Sc3PtZn2 (space group P-3m1)
functional: DFT (r2SCAN)
ħω_p: 4.1 eV
Fermi-surface rms of the electron group velocity: 0.43 ×10⁶ m/s
Allen–Dynes logarithmically averaged phonon energy: 10 meV
α²F(ω)/ω-weighted RMS phonon energy: 16 meV
Eliashberg function moment 2∫ω α²F(ω) dω: 130 meV²
energy below which phonons contribute 50% of the EPC constant λ: 8.3 meV

CuAlSn2P4 (space group Pc)
functional: r²SCAN+rVV10
theoretical density: 4.30 g cm⁻³
cohesive energy of the solid: 3.89 eV per atom

melt-quenched amorphous Si–Ca–O–N (32.3 at.% Si, 8.1 at.% Ca, 33.4 at.% O and 26.2 at.% N)
functional: r²SCAN+rVV10
remark: a learned potential made the glass
Cahill–Pohl κ_min at 300 K: 1.3 W m⁻¹ K⁻¹
high-temperature amorphous limit of thermal conductivity (Cahill–Pohl): 1.6 W m⁻¹ K⁻¹
longitudinal wave velocity: 7.50 km/s
transverse sound velocity vt: 4.27 km/s

La₆Ge₂SbSe₃ (space group No. 12)
functional: r²SCAN+rVV10
Se 4p PDOS at EF (states/eV/Se atom): 0.036

MgCdTe₂ (space group No. 156)
functional: r²SCAN and r²SCAN+rVV10
static dielectric constant κ: 9

Bi2SeS2 (space group R-3m), at 300 K
functional: r²SCAN+rVV10
lattice thermal conductivity κL in the a direction: 3.1 W m⁻¹ K⁻¹
lattice thermal conductivity κl in the b direction: 3.1 W m⁻¹ K⁻¹
lattice part of the thermal conductivity along c: 0.94 W m⁻¹ K⁻¹
experiment: Bi2SeS2 (Pnma): thermal conductivity = 0.87 W/(m K) (polycrystal, 99% dense, 295 K, less the electrons' part, laser flash), thermal conductivity = 0.72 W/(m K) (polycrystal, 98% dense, 295 K, less the electrons' part, laser flash)

1212-type TlSr₂YCu₂O₇
functional: r²SCAN+U
magnetic moment per atom: 0.0 Bohr magnetons per atom

Ba₂SrCaAg (space group No. 123)
functional: DFT (PBEsol)
electronic density of states near the Fermi level (within about 0.2 eV): 0.933 states/eV per atom
isotropic shear modulus μ (Hill approximation): 8.34 GPa
Young's modulus (Voigt–Reuss–Hill average): 21.43 GPa
single-crystal elastic constant C11: 31.77 GPa
single-crystal elastic constant C12: 6.76 GPa
single-crystal elastic constant C13: 10.38 GPa

MgCd₂BeSe₄ (space group No. 6)
functional: DFT (PBEsol)
remark: without LO-TO splitting
highest Γ-point phonon frequency: 469 1/cm

Sn₂CdO₂I₂ (space group No. 12)
functional: r²SCAN+rVV10
bulk modulus B0: 27 GPa

Ga₂Ge₃O₉ (space group No. 8), compare: mixture
functional: DFT (LDA)
LDA equilibrium volume: 10.33 Å³/atom
LDA formation energy: -2.042 eV per atom

Ba₂(OH)₂BrCl (space group No. 156)
functional: DFT (r2SCAN)
Pugh's ratio B/G: 2.89
longitudinal elastic wave velocity (vl): 3.46 km/s
transverse acoustic velocity: 1.68 km/s
average speed of sound: 1.89 km/s
Debye temperature (ΘD): 198 K
minimum lattice thermal conductivity: 0.47 W m⁻¹ K⁻¹

C₁₆H₁₂Br₂N₂ (space group No. 9)
functional: r²SCAN+rVV10
theoretical energy gap: 1.6 eV

Ba₂NiH₆ (space group No. 64)
functional: DFT (r2SCAN)
zz component of the Ba electric-field-gradient tensor in its principal axis system: -0.35 ×10²¹ V/m²
ηQ(Ba): 0.34
absolute value of eQV_zz/h at the barium nucleus: 1.98 MHz
highest-frequency Ba NQR line: 1.01 MHz
zz component of the Ni electric-field-gradient tensor in its principal axis system: 1.86 ×10²¹ V/m²
ηQ(Ni): 0.50

Mn2OF2 (space group C2/c)
functional: r²SCAN+U
average Bader volume per Mn atom: 10.6 Å³
average Bader volume per O atom: 14.3 Å³
average Bader volume per F atom: 13.4 Å³

fluorite-type calcium difluoride, migration of the Si_Ca–Va_Ca pair, neutral charge state
functional: DFT (r2SCAN)
barrier to long-range migration in three dimensions: 1.60 eV